DFT results

GeSi3 (P3m1), -0.5% uniaxial strain along [0001] by Tersoff (force field) → V/N 21 Å3/atom
Pb<sub>6</sub>(Te<sub>2</sub>O<sub>6</sub>)(TeO<sub>3</sub>)<sub>2</sub>Br<sub>4</sub> (C2/m, monoclinic) by r2SCAN+rVV10 → V/N 20 Å3/atom; vs expt.: volume = 19.83 Å³/atom (296 K, diffraction)
TiFe<sub>4</sub>As<sub>2</sub> (P4<sub>2</sub>/mnm, tetragonal) by r2SCAN → V/N 14 Å3/atom
ordered K<sub>0.5</sub>Na<sub>0.5</sub>NO<sub>2</sub> (Pmm2, orthorhombic) by r2SCAN → V/N 16 Å3/atom